Measured properties

composition & method & unit cell volume [Å³] \\
\hline
Pr2Mn3Cu9As7 (P-6, 21 atoms per cell, 173 K, X-ray diffraction) & experiment & 338.7 \\
CsCSN (Pnma, Z = 4, diffraction) & experiment & 420.9 \\
GdCo5 (D2d, P6/mmm, 6 atoms per cell) & experiment & 84.99 \\
NaFeF3 (Cmcm, Z = 4, 300 K, diffraction) & experiment & 238.9 \\
MgGeN2 (wurtzite-derived orthorhombic, Pna21, 16 atoms per cell, powder) & experiment & 187.6 \\
Pt (fcc, Fm-3m, 4 atoms per cell, 300 K) & experiment & 60.7 \\
VAl3 (D0_22, I4/mmm, Z = 4, face-centred tetragonal cell) & experiment & 236.1 \\
CaHI (P4/nmm, Z = 2, diffraction) & experiment & 148.2 \\
Cr2CuO4 (spinel, Fd-3m, Z = 8) & experiment & 582.2 \\
Pd5InSe (P4/mmm, 7 atoms per cell, powder XRD) & experiment & 113.2 \\
K5V3F14 (chiolite type, P4/mnc, 44 atoms per cell) & experiment & 687.8 \\
RbLiBi2Mo4O16 (C2/c, 96 atoms per cell, diffraction) & experiment & 1346 \\